HSE06 run on orthorhombic tridymite (SiO2) [C222_1], +2% equibiaxial strain in (100) finished: average volume per atom = 16 Å³ per atom [observed: unstrained SiO2 (C2221): volume = 15.08 Å³/atom (diffraction)]
r²SCAN+rVV10+SOC run on rhombohedral Si5Ge3Sn2 [R3m] finished: average volume per atom = 23 Å³ per atom
r²SCAN+rVV10 run on triclinic Mn2CrSbS6 [P1] finished: average volume per atom = 20 Å³ per atom
r²SCAN+SOC run on tetragonal Mg4CuGa [I422] finished: average volume per atom = 19 Å³ per atom